KBaLaTiO5 (space group P4/n) was studied in r2SCAN, where its calculated bandgap energy equals 4.21 eV.
Within HSE06@PBE, ordered ZnTe0.5Se0.5 (space group P-4m2, tetragonal) is found to have a calculated bandgap energy of 1.87 eV. As measured, ZnTe0.5Se0.5 (alloy, F-43m) has a band gap of 2.12 eV.
intermetallic BaHgSn (space group P63/mmc, hexagonal) was studied in HSE06, where its calculated bandgap energy equals 0.00 eV.
CsTlCr2Cl6 (space group Cc) was studied in r2SCAN+U+rVV10, where its calculated bandgap energy equals 0.87 eV.
BaBeS2 (barium beryllium sulfide) (space group I-4m2, tetragonal) was studied in HSE06, where its calculated bandgap energy equals 2.28 eV.
CdHgTe2 (space group P-4m2) was studied in WC, where its calculated bandgap energy equals 0.00 eV.
Within r2SCAN, CsCl-type RhAl (-1% [111] uniaxial strain) is found to have a calculated bandgap energy of 0.00 eV.
K2BrClF2 (space group I4mm, tetragonal) (start: r²SCAN) was studied in GW (G0W0@r2SCAN), where its calculated bandgap energy equals 6.64 eV.
BiMnSe2I (space group C2/m, monoclinic) was studied in HSE06, where its calculated bandgap energy equals 2.09 eV.
Within LAK, Li4Cl3F (space group Pm-3m) is found to have a calculated bandgap energy of 6.67 eV.
CaLu2HfO6 (calcium lutetium hafnium oxide) (space group R3, rhombohedral) was studied in HSE06, where its calculated bandgap energy equals 6.11 eV.
Within GW (G0W0@PBE), rock-salt BaSe (+0.5% equibiaxial strain in (001)) is found to have a calculated bandgap energy of 3.03 eV. In experiments on unstrained BaSe (NaCl type, Fm-3m), the band gap is 3.42 eV (single crystal, 2 K, indirect, X conduction band to Γ valence band).
ordered Sc0.5Ga0.5N (space group P-4m2, tetragonal) (using the ScAlN2 cell parameters) was studied in HSEsol, where its calculated bandgap energy equals 3.30 eV.
Within TPSS, ordered Hf0.5Zr0.5O2 (space group Pmmn, orthorhombic) (+1% [100] uniaxial strain) is found to have a calculated bandgap energy of 4.35 eV.
Within PBE+D3(BJ), TaSn3Se8 (tantalum tin selenide) (space group P2/m, monoclinic) (+0.5% equibiaxial strain in (010)) is found to have a calculated bandgap energy of 0.00 eV.
Within HSE06@PBE, KYS2 (potassium yttrium sulfide) (space group R-3m, rhombohedral) is found to have a calculated bandgap energy of 3.36 eV. In experiments on KYS2 (R-3m), the band gap is 4.01 eV (doped, band edge in photoluminescence excitation).